## MgAuGaSe3 (space group Cm, monoclinic)
PET-MAD-S 1.6 (machine-learned potential) results
remark: without LO-TO splitting
highest zone-center phonon: 294 cm-1

## ordered AgSe0.5S1.5 (space group Cc, monoclinic)
r2SCAN results
remark: without LO-TO splitting
highest zone-center phonon: 388 cm-1

## SrMgAsI (space group R-3m, rhombohedral)
r²SCAN+D3(BJ) results
remark: without LO-TO splitting
highest zone-center phonon: 299 cm-1

## ZrVAs2 (space group P63mc, hexagonal)
PBEsol results
remark: not the ground state; without LO-TO splitting
highest zone-center phonon: 288 cm-1

## BaFeCoP2 (space group I-4m2, tetragonal)
r2SCAN results
remark: without LO-TO splitting
highest zone-center phonon: 412 cm-1

## CaZrPb2O6 (space group P4mm, tetragonal)
MACE-MPA-0 (machine-learned potential) results
remark: doubtful: it relaxed to a cell whose proportions differ from the given one's by over 8%; without LO-TO splitting
highest zone-center phonon: 718 cm-1

## MoNi3 (space group P63/mmc, hexagonal)
HSE06 results
remark: without LO-TO splitting
highest zone-center phonon: 267 cm-1

## tantalite-(Mn) (MnTa2O6)
r²SCAN+U results
remark: without LO-TO splitting
highest zone-center phonon: 876 cm-1

## Ta5Cr (space group C2/m, monoclinic), +2% uniaxial strain along [001]
PBEsol results
remark: without LO-TO splitting
highest zone-center phonon: 223 cm-1

## Sr2Pd4As3 (space group I-4m2, tetragonal)
PET-OMAD-S (machine-learned potential) results
remark: without LO-TO splitting
highest zone-center phonon: 272 cm-1

## BaMgCu2 (space group P63/mmc, hexagonal)
PBEsol results
remark: without LO-TO splitting
highest zone-center phonon: 289 cm-1

## Ti2TaMo (space group P4/mmm, tetragonal)
EAM (force field) results
remark: without LO-TO splitting
highest zone-center phonon: 235 cm-1

## Ag5FI4 (space group I4/mmm, tetragonal)
WC results
remark: without LO-TO splitting
highest zone-center phonon: 215 cm-1

## MnBeZn2O4 (space group I-42m), -2.4% uniaxial strain along [110]
HSE06 results
remark: without LO-TO splitting
highest zone-center phonon: 672 cm-1

## HgSc4Sb4S (space group R3m, rhombohedral)
r2SCAN results
remark: without LO-TO splitting
highest zone-center phonon: 381 cm-1

## ThPo2Br2 (space group C2/m)
r²SCAN+rVV10 results
remark: without LO-TO splitting
highest zone-center phonon: 167 cm-1

## CaMn2P2 (space group P-3m1, trigonal), +0.75% uniaxial strain along [0001]
HSE06 results
remark: doubtful; without LO-TO splitting
highest zone-center phonon: 274 cm-1

## LuNa2GaS4 (space group I-4, tetragonal)
PBEsol results
remark: without LO-TO splitting
highest zone-center phonon: 348 cm-1

## Cu2InGaTe4 (space group I-42m, tetragonal)
r²SCAN+rVV10 results
remark: without LO-TO splitting
highest zone-center phonon: 219 cm-1

## CIN (space group R3m, rhombohedral), at 3 GPa
vdW-DF2 results
remark: without LO-TO splitting
highest zone-center phonon: 2176 cm-1
measured: CIN (R3m) at ambient pressure: highest zone-centre phonon 2172 cm⁻¹ (78 K, Raman)

## HfFeCoGa (space group F-43m, cubic)
HSE06 results
remark: without LO-TO splitting
highest zone-center phonon: 275 cm-1

## NaNbSe2 (space group P-6m2, hexagonal)
MACE-MPA-0 (machine-learned potential) results
remark: without LO-TO splitting
highest zone-center phonon: 278 cm-1

## MnAl5 (space group P-62m)
r2SCAN results
remark: without LO-TO splitting
highest zone-center phonon: 428 cm-1

## Zn5HgS4Se2 (space group P3m1, trigonal)
SevenNet-0 (machine-learned potential) results
remark: without LO-TO splitting
highest zone-center phonon: 289 cm-1

## SrTlB2O6 (space group R-3, rhombohedral)
PBEsol results
remark: without LO-TO splitting
highest zone-center phonon: 1230 cm-1

## La2Pd4Ga3Si (space group P-4m2, tetragonal)
SevenNet-0 (machine-learned potential) results
remark: without LO-TO splitting
highest zone-center phonon: 236 cm-1

## InSnSb (space group F-43m, cubic)
LDA results
remark: without LO-TO splitting
highest zone-center phonon: 92 cm-1

## C4H10F4SiS2 (space group P21/c, monoclinic)
rVV10 results
remark: without LO-TO splitting
highest zone-center phonon: 3102 cm-1

## ordered Hg0.25Zn0.75Se (space group P3m1, trigonal)
PET-OMAD-S (machine-learned potential) results
remark: without LO-TO splitting
highest zone-center phonon: 231 cm-1

## Ta3Cr (space group P4/mmm, tetragonal), +2% biaxial strain in the (100) plane, other dimensions held
PET-OMat-S (machine-learned potential) results
remark: without LO-TO splitting
highest zone-center phonon: 234 cm-1

## Ba3Si2B6O16 (space group P-1)
r2SCAN results
remark: without LO-TO splitting
highest zone-center phonon: 1384 cm-1

## MgCdSn2Bi4 (space group I-4, tetragonal)
SevenNet-l3i5 (machine-learned potential) results
remark: without LO-TO splitting
highest zone-center phonon: 216 cm-1